{"formula": "TaNd₃O₇", "sg": "C222₁", "xc": "r²SCAN", "remark": "4f levels left out", "E above hull [meV per atom]": 0.0, "mass density [g cm⁻³]": 7.45, "E_form (SOC) [eV/atom]": -3.571}
{"formula": "KNa4BiO5", "sg": "C2/m", "xc": "r²SCAN", "electron effective mass along a direction 17° from the reciprocal axis c* [m_e]": 0.39, "conduction-band effective mass along b [m_e]": 0.47, "electron effective mass along a direction 17° from [100] [m_e]": 0.50}
{"formula": "AlSr₃Sb₃", "sg": "Cmce", "xc": "HSE06+SOC", "intrinsic S at T = 600 K (DOS scattering model) [uV/K]": -326, "intrinsic S at T = 900 K (DOS scattering model) [uV/K]": -194}
{"formula": "cubic GaSb", "case": "pressurized to 1.5 GPa", "xc": "LDA", "cell volume per atom [Å³ per atom]": 27}
{"formula": "FeVNb", "sg": "Imma", "case": "at the lattice parameters of NbMnFe", "xc": "HSE06", "average DOS within approximately ±0.2 eV of the Fermi level [states/eV per atom]": 0.584}
{"formula": "Zn₆HfY₂", "sg": "P6/mmm", "xc": "r²SCAN", "remark": "metallic, and in good metals electrons carry most of the heat", "Pugh ratio (K/G)": 1.57, "longitudinal wave velocity [km/s]": 4.67, "transverse speed of sound [km/s]": 2.74, "average elastic wave velocity vm [km/s]": 3.04, "Debye temp. [K]": 342, "κ_min [W/(m·K)]": 0.80}
{"formula": "orthorhombic CaCl₂", "sg": "Pnnm", "case": "electron transport", "xc": "HSE06+SOC", "(S²σ/τ)_max at T = 300 K subject to abs(S) ≥ 100 μV/K [×10¹⁰ W/(m K² s)]": 5.6}
{"formula": "SnGe", "sg": "F-43m", "xc": "TM", "average DOS within approximately ±0.2 eV of the Fermi level [states/eV per atom]": 0.021}
{"formula": "Ruddlesden-Popper Cd₂Rb₃Cl₇", "case": "electron transport", "xc": "HSE06+SOC", "thermopower at 600 K for a doping level of 1e+18 cm⁻³ [uV/K]": -498, "thermopower at 600 K for a doping level of 1e+19 cm⁻³ [uV/K]": -302, "thermopower at 600 K for a doping level of 1e+20 cm⁻³ [uV/K]": -121}
{"formula": "Mg₂Ca₂GeSi", "sg": "P4mm", "case": "calculated at 600 K", "xc": "r²SCAN", "κph ∥ a [W/(m·K)]": 2.5, "LTC along the b-axis [W/(m·K)]": 2.5, "LTC along the c-axis [W/(m·K)]": 1.8}
{"formula": "Ti₃AsSe₃", "sg": "P6₃/m", "xc": "r²SCAN", "first-neighbor distance r(Ti–Se) [Å]": 2.57, "first-neighbor distance r(Ti–As) [Å]": 2.59}
{"formula": "amorphous aluminum silicon boron strontium oxide (Al₀.₅₇Si₀.₂B₀.₁₆Sr₀.₀₇O₁.₅₆₅)", "xc": "r2SCAN+rVV10", "remark": "a learned potential made the glass", "ρ [g cm⁻³]": 2.889, "Young's modulus of elasticity [GPa]": 92.382, "mean cation coordination number": 4.292, "average bond distance [Å]": 1.809, "formation energy [eV/atom]": -3.064}
{"formula": "SnTmCsCl₆", "sg": "P312", "xc": "r2SCAN+rVV10", "remark": "4f levels left out", "E above hull [meV per atom]": 55, "mass density [g cm⁻³]": 3.26, "E_form (SOC) [eV/atom]": -2.119}
{"formula": "SmNaP₂S₆", "sg": "P2₁/c", "xc": "optB88-vdW", "cell volume per atom [Å³ per atom]": 22, "lab value": "volume 21.80 Å³/atom (diffraction)"}
{"formula": "CaLaMnSnO6", "sg": "P1", "xc": "r2SCAN+U", "rigidity modulus [GPa]": 74.2, "Young's modulus of elasticity [GPa]": 192, "Poisson's coefficient ν": 0.29, "mass density [g cm⁻³]": 5.97, "bulk modulus under hydrostatic loading [GPa]": 154, "universal anisotropy index A^U": 0.24}
{"formula": "GaRuSc₂", "sg": "P4/mmm", "case": "pressurized to 1.5 GPa", "xc": "MS-B86bl", "cell volume per atom [Å³ per atom]": 18}
{"formula": "Cr₂MnCuO₆", "sg": "P1", "xc": "r2SCAN+U", "E above hull [meV per atom]": 19, "mass density [g cm⁻³]": 5.46}
{"formula": "Bi6MgO7(PO4)2", "sg": "C2", "xc": "r²SCAN", "elastic stiffness constant C44 [GPa]": 17.2, "elastic stiffness constant C55 [GPa]": 33.7, "elastic stiffness constant C66 [GPa]": 27.5, "elastic stiffness constant C15 [GPa]": -13.8, "elastic stiffness constant C25 [GPa]": -3.4, "elastic stiffness constant C35 [GPa]": -12.8}
{"formula": "CrZrP", "sg": "P4/nmm", "xc": "r²SCAN", "Im ε_inter at ħω = 0.5 eV": 55, "Im ε_inter at ħω = 0.75 eV": 45, "Im ε_inter at ħω = 1 eV": 47, "Im ε_inter at ħω = 1.25 eV": 44, "Im ε_inter at ħω = 1.5 eV": 27, "Im ε_inter at ħω = 2 eV": 20}
{"formula": "Y2NiIn8", "sg": "P4/mmm", "xc": "r²SCAN", "free-carrier plasma energy without interband screening [eV]": 4.95, "smallest principal Drude plasma energy ħω_p [eV]": 3.65, "energy of the lowest-lying plasmon [eV]": 12.26, "negative of the ratio of the real to the imaginary part of the permittivity at 633 nm": 0.24, "solar absorptance αs (opaque) [%]": 32, "light transmittance τv of a 10 nm layer [%]": 15}
{"formula": "Sc2NiSn2", "sg": "C2/m", "xc": "r²SCAN", "plasma energy [eV]": 2.60, "root-mean-square Fermi velocity [×10⁵ m/s]": 2.65, "ρ·λ [×10⁻¹⁶ Ω m²]": 21.7, "lowest free-carrier plasma energy [eV]": 2.20, "ωp,max [eV]": 2.86, "ρ0λ along the best axis [×10⁻¹⁶ Ω m²]": 19.2}
{"formula": "InMnYTe₃", "sg": "P2₁/m", "xc": "r2SCAN+rVV10", "magnetization M [μB per atom]": 0.0}
{"formula": "VSnCuS₄", "sg": "Imma", "xc": "r²SCAN", "rigidity modulus [GPa]": 42.0, "Young's modulus of elasticity [GPa]": 108, "Poisson's coefficient ν": 0.29, "mass density [g cm⁻³]": 4.50, "bulk modulus under hydrostatic loading [GPa]": 85.5, "universal anisotropy index A^U": 0.24}
{"formula": "ordered BeTe₀.₇₅Se₀.₂₅", "sg": "P-4m2", "xc": "AMSET without the carriers' screening of phonons (r2SCAN's bands fitted to HSE06's, with spin-orbit coupling)", "AMSET-calculated hole mobility μh at 600 K [cm²/Vs]": 76, "p-type PF_max (AMSET, 600 K) [μW/(cm K²)]": 12.8, "S (AMSET, p = 10¹⁹ cm⁻³, T = 600 K) [uV/K]": 317, "maximum p-type thermoelectric figure of merit at 600 K (assumed κL)": 0.50, "hole mobility μh at 600 K along the second-highest-mobility axis (AMSET) [cm²/Vs]": 81, "hole POP scattering rate at 600 K (undoped crystal) [per ps]": 41.2}